GaB₃P₂Sb₂ (Amm2) | r2SCAN+SOC | cell volume per atom: 16.8 Å^3/atom
ferrous telluride (P6₃/mmc) | MS-PBEl | cell volume per atom: 17.8 Å^3/atom [observed: volume 17.67 Å³/atom (diffraction)]
K4InI3Br2 (C2/m), +2% uniaxial strain along [010] | r2SCAN meta-GGA | cell volume per atom: 41.7 Å^3/atom
ordered Mg₀.₂₅Zn₀.₇₅S (P4̄3m), -1.5% equibiaxial strain in (001) | PET-MAD-S 1.6 (machine-learned potential) | cell volume per atom: 20.1 Å^3/atom
V2Al (Cmcm), +2% biaxial strain in the (010) plane | r2SCAN meta-GGA | cell volume per atom: 14.0 Å^3/atom
CdHg5Se2Te4 (Cm), at 1 GPa | r2SCAN meta-GGA | cell volume per atom: 32.6 Å^3/atom
zinc blende aluminum monophosphide (F4̄3m) | PBEsol, at 300 K with vibrations, on the crystal relaxed again in that | cell volume per atom: 20.6 Å^3/atom
NaNbWO₆ (P4̄2₁m), +0.5% equibiaxial strain in (001) | HSE06 hybrid DFT | cell volume per atom: 12.5 Å^3/atom
Ni6SnSi (P4/mmm) | r2SCAN meta-GGA | cell volume per atom: 11.5 Å^3/atom
Hg2CrTa2S6 (C2/m) | r2SCAN+rVV10 | cell volume per atom: 22.9 Å^3/atom
Ti₅MoCo₄ (P4/mmm) | r2SCAN meta-GGA | cell volume per atom: 13.4 Å^3/atom
ordered In₀.₂Al₀.₈Sb₀.₄P₀.₆ (Cm) | SevenNet-l3i5 (machine-learned potential) | cell volume per atom: 25.4 Å^3/atom
HfMnSi (Pnma) | r2SCAN meta-GGA | cell volume per atom: 15.6 Å^3/atom
ordered GeS₀.₅Se₀.₂₅Te₀.₂₅ (R3m), ordering with R3m symmetry, 30% of pairs unlike | PET-MAD-S 1.6 (machine-learned potential) | cell volume per atom: 23.5 Å^3/atom
LiBC₂O₆ (C2) | r2SCAN meta-GGA | cell volume per atom: 10.7 Å^3/atom
Rb₃LiCo₂F₉ (P1̄) | r2SCAN+U | cell volume per atom: 13.7 Å^3/atom
Nb₂Se (P4/nmm) | r2SCAN+rVV10 | cell volume per atom: 19.0 Å^3/atom [observed: Nb2Se (C2/m): volume 18.51 Å³/atom (diffraction)]
C₁₄H₁₇N₃S (P1̄) | r2SCAN+rVV10 | cell volume per atom: 9.3 Å^3/atom
Ag2GeSSe2 (Cmc21) | r2SCAN meta-GGA | cell volume per atom: 24.4 Å^3/atom
ZrTiGe2Si2 (C2) | PET-OMAD-S (machine-learned potential) | cell volume per atom: 15.9 Å^3/atom
TiTaAlC (P63mc) | r2SCAN+SOC | cell volume per atom: 14.0 Å^3/atom
NaTaO₂ (P6₃/mmc) | r2SCAN meta-GGA | cell volume per atom: 10.9 Å^3/atom
MnSnWO6 (P-31c) | r2SCAN+U | cell volume per atom: 12.1 Å^3/atom
Y₃GaS (Cmcm) | r2SCAN+rVV10 | cell volume per atom: 24.8 Å^3/atom
Cd2Sn2GeTe3SeS (P3m1) | r2SCANh | cell volume per atom: 29.7 Å^3/atom
CdₓV₁₋ₓS (x = 0.75) (P6₃mc), randomly substituted solid solution | r2SCAN+rVV10 | cell volume per atom: 24.0 Å^3/atom
SrCa₂Cu₂Si₂ (R3̄m) | r2SCAN meta-GGA | cell volume per atom: 23.2 Å^3/atom
Ag₂HgGeTe₂Se₂ (C2) | MACE-MPA-0 (machine-learned potential) | cell volume per atom: 30.4 Å^3/atom
copper dialuminide (P2/m) | r2SCAN meta-GGA | cell volume per atom: 14.1 Å^3/atom [observed: CuAl2 (I4/mcm): volume 14.96 Å³/atom (diffraction)]
Ga₁₆RhSn₇O₃₂ (Cm) | r2SCAN meta-GGA | cell volume per atom: 14.7 Å^3/atom
HfTeSe₂ (P2₁/m) | vdW-DF-cx | cell volume per atom: 24.4 Å^3/atom
TiNbAl₆ (Cmme), under 8 GPa | r2SCAN-L | cell volume per atom: 14.7 Å^3/atom